Computed values

calcite-type zinc carbonate by DFT-PBE → highest zone-center phonon frequency of the computed cell 1370 cm-1
rock-salt NaBr (Fm-3m) by DFT-PBEsol → highest zone-center phonon frequency of the computed cell 157.5 cm-1, Poisson's ratio νH in the Hill approximation 0.264, polycrystalline P-wave velocity 3.458 km/s, polycrystalline transverse sound velocity 1.958 km/s, Debye characteristic temperature from elastic data 218.9 K [expt.: Poisson's ratio 0.26 (cubic, 293 K, polycrystal average from single-crystal data), longitudinal speed of sound 3.357 km/s (rock salt, 298 K, Hill average of single-crystal elastic constants, ultrasonic pulse), transverse speed of sound 1.912 km/s (rock salt, 300 K, Hill average of single-crystal elastic constants, ultrasonic pulse), Debye temperature 225 K (from elastic constants at 4.2 K)]
HfCaSrGeO6 (F-43m, cubic) by DFT-PBEsol → highest zone-center phonon frequency of the computed cell 865.0 cm-1
Li2ClF (P4/mmm) by DFT-PBEsol → highest zone-center phonon frequency of the computed cell 508.6 cm-1
Au3AgMg4 (Im-3m, cubic) by EAM (force field) → highest zone-center phonon frequency of the computed cell 279.7 cm-1, enthalpy of mixing ΔH_mix from the Pm-3m end members MgAg and MgAu 2.940 meV/atom
Te3CrO12 (Pmm2, orthorhombic) by PET-MAD-S 1.6 (machine-learned potential) → highest zone-center phonon frequency of the computed cell 1034 cm-1
GeSn5N8 (Pm) by PET-OMAD-S (machine-learned potential) → highest zone-center phonon frequency of the computed cell 802.2 cm-1
rock-salt lead sulfide by DFT-PBE (remark: doubtful) → highest zone-center phonon frequency of the computed cell 111.2 cm-1
CuAu-ordered GaAs0.5P0.5 by DFT-PBE → highest zone-center phonon frequency of the computed cell 331.7 cm-1, enthalpy of mixing ΔH_mix from the F-43m end members GaP and GaAs 9.404 meV/atom
Ba2ClF3 (Pn-3m, cubic) by PET-OMAD-S (machine-learned potential) → highest zone-center phonon frequency of the computed cell 255.8 cm-1
Na5Rb6CsO12 (Pmm2, orthorhombic) by MACE-MPA-0 (machine-learned potential) → highest zone-center phonon frequency of the computed cell 813.5 cm-1
ordered Mg0.75Cd0.25O (Pm-3m, cubic) by DFT-PBEsol → highest zone-center phonon frequency of the computed cell 567.9 cm-1, enthalpy of mixing ΔH_mix from the Fm-3m end members CdO and MgO 125.9 meV/atom
Nb3In (Fm-3m) by DFT-PBEsol (remark: doubtful: differences from other cells or methods may come from unequal k-meshes, smearings or other settings) → highest zone-center phonon frequency of the computed cell 219.7 cm-1
BaSrMn2O6 (P-6m2), 1 + 1 superlattice by MACE-MPA-0 (machine-learned potential) → highest zone-center phonon frequency of the computed cell 650.0 cm-1